Task: estimate the DFT (r2SCAN) result for Hg3PbS4 (space group P-43m).
Answer: mean electron mass 0.48 m_e

Task: estimate the DFT (r2SCAN) result for Sc5GaGe2 (space group I4/mcm).
Answer: states at the Fermi level 0.48 per eV per atom

Task: estimate the r2SCAN and r2SCAN+rVV10 result for Ba2ZnHfS5 (space group Cmc21) (remark: signs depend on the cell's orientation).
Answer: Pockels coefficient (r51) 1.59 pm/V, Pockels coefficient (r13) 1.17 pm/V, Pockels coefficient (r33) -0.60 pm/V, Pockels coefficient (r23) -0.38 pm/V and Pockels coefficient (r42) 0.19 pm/V

Q: What does DFT (r2SCAN) give for SrRhC2 (space group P41)?
A: The interband ε2 (3 eV) is 9.4 and the interband ε2 (5 eV) is 4.4.

Task: estimate the r2SCAN+rVV10 result for Te2Se (space group Pnnm).
Answer: field gradient Vzz (Te) 41.0 ×10²¹ V/m², field gradient's asymmetry (Te) 0.09, field gradient Vzz (Se) -62.4 ×10²¹ V/m² and field gradient's asymmetry (Se) 0.07

Q: What does DFT (r2SCAN) give for Mg2ZrRh3 (space group P-3m1)?
A: The elastic constant (C11) is 240 GPa, the elastic constant (C12) is 104 GPa, the elastic constant (C13) is 97.3 GPa, the elastic constant (C33) is 251 GPa, the elastic constant (C44) is 66.9 GPa and the elastic constant (C14) is 4.9 GPa.

Q: What does DFT (r2SCAN) give for Ti5Si4 (space group P41212)?
A: The mean ε2 of the transitions between bands from 800 to 2500 nm is 32.6, the mean absorption of a small sphere in water from 700 to 1350 nm is 5.5 μm² per μm³ and the mean absorption of a small sphere in water from 400 to 700 nm is 15.1 μm² per μm³.

Q: What does DFT (r2SCAN) give for MgAuF5 (space group P-1)?
A: The lattice thermal conductivity along a at 300 K by the Boltzmann equation in r2SCAN is 5.03 W/(m K), the lattice thermal conductivity along b at 300 K by the Boltzmann equation in r2SCAN is 4.48 W/(m K), the lattice thermal conductivity along c at 300 K by the Boltzmann equation in r2SCAN is 4.59 W/(m K), the free path beyond which half of the heat is carried at 300 K by the Boltzmann equation in r2SCAN is 11.6 nm, the mean lattice thermal conductivity with one isotope of each element at 300 K by the Boltzmann equation in r2SCAN is 4.33 W/(m K) and the share of the heat-carrying phonons' scattering that is by four-phonon collisions at 300 K by the Boltzmann equation in r2SCAN is 13.7 %.

Q: What does HSE06+SOC give for n-type carriers in Ba3SrCa2Te6 (space group C2/m)?
A: The highest power factor over relaxation time (300 K) is 10 ×10¹⁰ W/(m K² s), the highest power factor over relaxation time (600 K) is 27 ×10¹⁰ W/(m K² s) and the highest power factor over relaxation time (900 K) is 46 ×10¹⁰ W/(m K² s).

Task: estimate the r2SCAN+rVV10 result for the (1 0 0) face of half-Heusler ZrCoBi (nonmagnetic calculation) (remark: may be polar).
Answer: surface energy 2.1 J/m2

Q: What does HSE06+SOC give for p-type transport in Zn2Ga2O5 (space group R3m)?
A: The Seebeck coefficient at 900 K (doping 1e+18 per cm³) is 817 μV/K, the Seebeck coefficient at 900 K (doping 1e+19 per cm³) is 619 μV/K, the Seebeck coefficient at 900 K (doping 1e+20 per cm³) is 421 μV/K and the Seebeck coefficient at 900 K (doping 1e+21 per cm³) is 223 μV/K.

Task: estimate the DFT-PBEsol result for YGe3 (space group Cmcm).
Answer: lowest optical phonon at the zone centre (negative if imaginary) 59.91 cm⁻¹

Q: What does DFT (r2SCAN) give for a neutral magnesium monovacancy in MgAu2In2 (space group Pmmn) (Mg-rich conditions)?
A: The defect formation energy is 1.5 eV.

Task: estimate the hybrid DFT (HSE06) result for wurtz-stannite Li2CdSiS4.
Answer: electronic permittivity 4.24, refractive index 2.06, birefringence 0.120, reflectance below the gap 0.120 and electronic polarisability 20.5 Å³ per formula unit

Task: estimate the DFT (r2SCAN) result for BaCF (space group C2/m).
Answer: vibrational free energy (50 K) 49 meV/atom, vibrational free energy (100 K) 45 meV/atom, vibrational free energy (200 K) 27 meV/atom, vibrational free energy (298 K) -1 meV/atom, vibrational free energy (600 K) -128 meV/atom and vibrational free energy (1000 K) -353 meV/atom

Task: estimate the DFT (r2SCAN) result for SrCaGaSn (space group Amm2).
Answer: width of hyperbolic range 0.45 eV and mean interband ε2 from 800 to 2500 nm 9.4

Q: What does SevenNet-l3i5 (machine-learned potential) give for neutral antisite aluminum on the nickel sublattice in NiAl12 (space group Im-3) (in the nickel-rich limit, using a cell of 52 atoms)?
A: The defect formation energy is 2.0 eV.

Task: estimate the hybrid DFT (HSE06) result for W3Mo3Pt2 (space group P-4m2) (biaxially strained by +2.4% in the (001) plane).
Answer: computed band gap 0.0 eV

Task: estimate the DFT (r2SCAN) result for LiMgAsO4 (space group Pnma).
Answer: static permittivity 8

Task: estimate the hybrid DFT (HSE06) result for PmTb3S6 (space group P21/m) (remark: 4f levels left out).
Answer: computed band gap 1.8 eV

Task: estimate the DFT (r2SCAN) result for V2Rh5Pt (space group Amm2).
Answer: states at the Fermi level per eV per atom of its element (V 3d) 0.44, states at the Fermi level per eV per atom of its element (Rh 4d) 0.60 and states at the Fermi level per eV per atom of its element (Pt 5d) 0.42

Q: What does DFT (r2SCAN) give for Cs2NaSbF6 (space group R-3m)?
A: The volume is 20 Å³/atom.

Task: estimate the DFT (r2SCAN) result for YbMgGa4 (space group P-6m2).
Answer: plasma energy 3.0 eV, root mean square Fermi speed 0.52 ×10⁶ m/s, coupling weighted logarithmic mean phonon energy 13 meV, coupling weighted root mean square phonon energy 17 meV, lambda times mean square phonon energy 50 meV² and phonon energy below which half of lambda lies 14 meV

Task: estimate the DFT-PBEsol result for MgFe3O4 (space group Pm-3m).
Answer: bulk modulus 191 GPa
Measurements on Mg0.25Fe0.75O (alloy, Fm-3m) find a bulk modulus of 151.3 GPa (single-crystal XRD compression to 9 GPa).

Q: What does hybrid DFT (HSE06) give for MgZr3 (space group I4/mmm) (biaxially strained by -1.5% in the (001) plane) (remark: doubtful: the average over energy may be far from the value at the Fermi level itself, and can even change the other way)?
A: The density of states within about 0.2 eV of the Fermi level is 0.601 states/eV per atom.

Q: What does DFT (r2SCAN) give for SrIr2In3 (space group Cmcm)?
A: The unscreened plasma energy of free electrons is 3.35 eV, the least unscreened plasma energy over polarisations is 2.81 eV, the lowest plasmon is 11.76 eV, the plasmonic quality −ε1/ε2 at 633 nm is 0.22, the sunlight absorbed by an opaque piece is 44 % and the daylight through a 10 nm film is 43 %.

Task: estimate the DFT (r2SCAN) result for PtSe (space group P42/m).
Answer: strongest infrared line 258 cm-1, strongest infrared line's intensity 20.3 km/mol, total infrared intensity 88.6 km/mol and highest polar longitudinal frequency 261 cm-1

Task: estimate the hybrid DFT (HSE06) result for Sb4Te3Se3 (space group Cm).
Answer: computed least direct gap 0.35 eV and computed band gap with spin-orbit coupling 0.10 eV
In the lab, Sb2Se1.5Te1.5 (alloy) shows an optical gap of 0.09 eV (optical properties).

Task: estimate the MS-PBEl result for Sr substituting for Zr in Ruddlesden-Popper Ba2ZrO4 (space group I4/mmm) (1 in 5) (remark: doubtful: it includes the strain energy of another functional's geometry).
Answer: substitution energy 7.8 eV

Task: estimate the DFT (r2SCAN) result for Y2WO6 (space group P212121) (at 600 kelvin).
Answer: lattice thermal conductivity (a) 2.1 W/(m K), lattice thermal conductivity (b) 2.0 W/(m K) and lattice thermal conductivity (c) 2.0 W/(m K)

Task: estimate the r2SCAN+rVV10 result for BiAl2Te4 (space group P4/nnc).
Answer: electron density of states mass 3.7 m_e, effective density of conduction states at 300 K 1.8e+20 per cm³, distance to the next conduction band 0.00 eV, hole mass 0.57 m_e, hole density of states mass 1.2 m_e and effective density of valence states at 300 K 3.4e+19 per cm³

Q: What does r2SCAN+rVV10 shifted to the HSE06 gap give for BaAgPuS3 (space group Cmcm)?
A: The refractive index at long wavelengths is 2.49, the electronic permittivity is 6.19, the refractive index at 589 nm is 2.86, the birefringence at long wavelengths is 0.153, the birefringence at 589 nm is 0.588 and the onset of direct absorption at 1 per μm is 1.89 eV.